Calculated properties

## As2Sc5Te2 [Cmce, orthorhombic]
r2SCAN meta-GGA results
calculated bandgap energy: 0.0 eV

## Al4C5Zr2 [R-3m, rhombohedral]
r2SCAN meta-GGA results
calculated bandgap energy: 0.0 eV

## P2TiW [P-3m1, trigonal]
HSE06 hybrid DFT results
calculated bandgap energy: 0.0 eV

## Hf2N [Pnnm], (001) surface, 4.8 Å film
HSE06 hybrid DFT results
calculated bandgap energy: 0.0 eV

## zinc silicate (Zn2SiO4) [R-3, rhombohedral]
HSE06+D3 results
calculated bandgap energy: 4.9 eV
experiment: band gap 5.4 eV (willemite)

## Mg3NbO5 [P-1]
r2SCAN meta-GGA results
calculated bandgap energy: 0.4 eV

## Co3NiTa4 [Amm2, orthorhombic]
HSE12s results
calculated bandgap energy: 0.0 eV

## SSe2Sn4Te [P4/mmm, tetragonal], on the lattice of Ge4SSe2Te
r2SCAN meta-GGA results
calculated bandgap energy: 0.0 eV

## Au3TiZn2(110) [P4/mmm, tetragonal], 8.6 Å film
HSE06 hybrid DFT results
calculated bandgap energy: 0.0 eV

## tetradymite-type Bi2Se2Te
HSE06+D3 results
calculated bandgap energy: 1.0 eV
experiment: Bi2Se2Te (alloy, R-3m): band gap 0.25 eV (ARPES at 10-80 K)

## O5SiVZn [P-1, triclinic]
r2SCAN+U results
calculated bandgap energy: 1.2 eV

## Ca2Cu2Y [P4/mbm, tetragonal]
r2SCAN meta-GGA results
calculated bandgap energy: 0.0 eV

## Cr3(P2O7)2 [P21/c]
HSE06 hybrid DFT results
calculated bandgap energy: 0.5 eV

## Ca4MgTe5 [R-3m, rhombohedral], at 3 GPa
GW (G₀W₀@PBE) results
calculated bandgap energy: 2.4 eV

## InSe2 [C2/m, monoclinic]
HSE06 hybrid DFT results
calculated bandgap energy: 0.9 eV

## C5Lu4Ni2 [Pmm2, orthorhombic]
r2SCAN meta-GGA results
calculated bandgap energy: 0.0 eV

## As4Sr5 [Cmce, orthorhombic]
HSE06 hybrid DFT results
calculated bandgap energy: 1.0 eV

## CaCuFSe [P4/nmm, tetragonal]
HSE06 hybrid DFT results
calculated bandgap energy: 2.5 eV

## N3Zr4 [Cmmm, orthorhombic], on the lattice of Ti4N3
HSE06 hybrid DFT results
calculated bandgap energy: 0.0 eV

## Li3O19Ta7 [P63/m, hexagonal]
HSE06 hybrid DFT results
calculated bandgap energy: 4.4 eV

## Al2Sc3Zn4(001) [C2/m, monoclinic], 21.8 Å film
HSE03 results
calculated bandgap energy: 0.0 eV

## Hg2MgTe3(100) [Cmc21, orthorhombic], 20.6 Å film
DFT-LDA results
calculated bandgap energy: 0.8 eV

## Br6CdRbV [C2, monoclinic]
HSE06 hybrid DFT results
calculated bandgap energy: 2.8 eV

## AuKPRb [P21/m, monoclinic]
DD-RSH-CAM results
calculated bandgap energy: 2.0 eV

## Hf3SiO8 [P-43m]
HSE06 hybrid DFT results
calculated bandgap energy: 6.0 eV

## AlCu [P6/mmm, hexagonal], +1.2% uniaxial strain along [1-100]
HSEsol results
calculated bandgap energy: 0.0 eV
experiment: unstrained AlCu (body-centered orthorhombic): band gap 0 eV (metallic, no gap)

## In2PdRh2Sc5 [P4/mbm, tetragonal]
r2SCAN meta-GGA results
calculated bandgap energy: 0.0 eV

## Ag3HfTe4Tl [P-43m, cubic]
HSE06 hybrid DFT results
calculated bandgap energy: 2.4 eV

## Ac(OH)2Cl [Pnma]
HSE06 hybrid DFT results
calculated bandgap energy: 6.4 eV

## PoRb2S3 [P21/c, monoclinic]
r2SCAN+rVV10 results
calculated bandgap energy: 2.0 eV

## NaS6Sm2U [R3, rhombohedral]
r2SCAN+rVV10 results
remark: 4f levels left out
calculated bandgap energy: 1.4 eV

## AgGa2LaPd [I-4m2, tetragonal]
BEEF-vdW results
calculated bandgap energy: 0.0 eV